First-principles data

1. orthorhombic O8 Pb3 Sn1 (No. 71): PBEsol calculated band gap 0.00 eV
2. tetragonal Al2 As1 Ga1 N2 (No. 119): PBEsol calculated band gap 0.00 eV
3. VWC (I-4m2): LDA calculated band gap 0.00 eV
4. tetragonal As1 In2 Sb1 (No. 122): HSE06+D3 calculated band gap 0.54 eV; vs lab value: InAs0.50Sb0.50 (alloy, zinc blende, F-43m): band gap 0.11 eV (film, 5 K, magneto-infrared transmission)
5. LiHgAs2O6 (R-3): DD-r²SCANH with spin-orbit coupling calculated band gap 4.67 eV
6. SrGeB2Se6 (P1): HSEsol calculated band gap 2.58 eV
7. Mg2TiO3 (P63/mmc): r2SCAN calculated band gap 1.34 eV
8. cristobalite-type BPO4 (I-4), +1.5% biaxial strain in the (110) plane, other dimensions held: PBEsol+D3 calculated band gap 7.45 eV
9. B3 magnesium telluride: HSE06 calculated band gap 3.25 eV; vs lab value: band gap 3.6 eV
10. Ga2AlP2As (Cm): vdW-DF calculated band gap 1.26 eV
11. tetragonal Li1 Na1 S1 (No. 129): HSE06 calculated band gap 4.28 eV
12. tetragonal Ge1 In1 Sb1 Te4 (No. 119), pressurized to 8 GPa: PBE calculated band gap 0.00 eV
13. RbLiS (P4/nmm): LDA calculated band gap 2.93 eV
14. cubic thallium pertechnetate (TlTcO4) (No. 198): HSE06 calculated band gap 3.74 eV
15. hexagonal lithium phosphide (No. 194), ε_biax = +1% in the (0001) plane: PBE0 calculated band gap 1.99 eV
16. trigonal Hf2 S5 Te1 Zr1 (No. 156): PBE+D3(BJ) calculated band gap 0.00 eV